Calculated properties

formula  symmetry  system  lab value  theory  result
Cs2PbCuF6  Fm-3m  -  -  DFT-r2SCAN  magnetization M 0.0 μB per atom
Ti12NiZn3  P4/mmm  -  -  DFT-r2SCAN  electronic DOS at the Fermi energy 0.98 per eV per atom
Ca6LaZn2  C2/m  -  -  DFT-r2SCAN  magnetization M 0.0 μB per atom
orthorhombic tantalum(V) nitride  -  +1% biaxial strain in the (100) plane  unstrained Ta3N5 (Cmcm): volume = 12.73 Å³/atom (diffraction)  DFT-r2SCAN  volume 13 Å³ per atom